## CuSeO4 (space group Cmcm)
AM05 results
maximum local spin moment: 0.621 Bohr magnetons
expt.: CuSeO4 (Pnma): ordered moment = 0.9 μB (for Cu, give or take 0.1, at 7.2 K, by neutron diffraction, on a powder)

## AgMnZrO4 (space group Imma)
PBE+U results
maximum local spin moment: 3.930 Bohr magnetons

## Sr8Rh2Co3 (space group P4mm)
DFT (PBE) results
maximum local spin moment: 1.360 Bohr magnetons

## orthorhombic LuCrO3
DFT (r2SCAN) results
maximum local spin moment: 2.790 Bohr magnetons
expt.: ordered moment = 2.76 μB (orthorhombic perovskite (GdFeO3 type), for Cr, 1.5 K, neutron powder diffraction)

## MnBi2Te4, sheet, double layer, interlayer rotation 180°, Te–Te eclipsed across the interface
vdW-DF-cx results
maximum local spin moment: 4.286 Bohr magnetons

## Cr2SbTe(11-20) surface (space group P-6m2), t_film = 8.0 Å
HSEsol results
maximum local spin moment: 3.777 Bohr magnetons

## α-MnTe (space group P63/mmc)
revPBE results
maximum local spin moment: 4.076 Bohr magnetons
expt.: ordered moment = 4.8 μB (hexagonal NiAs type, for Mn, neutron diffraction)

## KCrS2 (space group R-3m)
DFT (r2SCAN) results
maximum local spin moment: 3.097 Bohr magnetons
expt.: ordered moment = 3.04 μB (powder, for Cr, neutron diffraction)

## β-K2CO3 (space group C2/c), neutral Cu interstitial, 36-atom cell
r²SCAN+D4 results
remark: doubtful: the result may have an error that comes from the set-up or the analysis
maximum local spin moment: 0.115 Bohr magnetons

## Li2Ni3TeO8 (space group R-3m)
PBE+U results
maximum local spin moment: 1.510 Bohr magnetons

## EuS(001) surface (space group Fm-3m), t_film = 5.7 Å
DFT (PBE) results
maximum local spin moment: 6.793 Bohr magnetons

## calcite-type FeBO3 (space group R-3c), AFM, alternating (0001) planes
DFT (PBEsol) results
maximum local spin moment: 3.676 Bohr magnetons
energy difference E − E(FM start): -285.5 meV per Fe atom
expt.: FeBO3 (R-3c): ordered moment = 4.7 μB (for Fe, at 77 K)

## Bi2RuFeO6 (space group C2/m)
HSE03 results
maximum local spin moment: 4.190 Bohr magnetons

## CaMn2O4 (space group Fddd)
DFT (PBE) results
maximum local spin moment: 3.483 Bohr magnetons
expt.: CaMn2O4 (orthorhombic, Pbcm): ordered moment = 3.6 μB (for Mn, 4.2 K)

## NiPtF6 (space group R-3), (0001) plane strained biaxially by -1.5%
LDA+U results
maximum local spin moment: 1.710 Bohr magnetons

## Mn2PAsS6 (space group Cm)
DFT (r2SCAN) results
maximum local spin moment: 3.804 Bohr magnetons

## MgNiTi2O6 (space group R3), at 7.5 GPa
hybrid DFT (HSE06) results
maximum local spin moment: 1.687 Bohr magnetons

## InYAl2N4 (space group P-42m), neutral vacancy on the Y sublattice, 32-atom supercell
DFT (PBE) results
remark: doubtful
maximum local spin moment: 0.228 Bohr magnetons

## rutile VO2 (space group P42/mnm), (100) surface, 11.3 Å film
r²SCAN+rVV10 results
remark: doubtful: differences from other cells or methods may come from unequal k-meshes, smearings or other settings
maximum local spin moment: 1.059 Bohr magnetons

## PbSO3 (space group P21/m), Ga substituting for Pb, 1 in 6
DFT (PBEsol) results
remark: doubtful
maximum local spin moment: 0.422 Bohr magnetons

## AgCuCoO2 (space group Pnma)
PBE+U results
maximum local spin moment: 2.560 Bohr magnetons

## MnPSe3 (space group R-3), under an applied pressure of 8 GPa
DFT (LDA) results
maximum local spin moment: 3.713 Bohr magnetons
expt.: MnPSe3 (layered rhombohedral, R-3) at ambient pressure: ordered moment = 4.666 μB (powder, for Mn, 15 K, neutron magnetic PDF)

## Cr2Se2Te, sheet
LDA+U results
maximum local spin moment: 3.248 Bohr magnetons

## CaCr2O4 (space group Pnma)
PBE+U results
maximum local spin moment: 2.950 Bohr magnetons
expt.: ordered moment = 2.88 μB (for Cr, 1.5 K, neutron powder diffraction)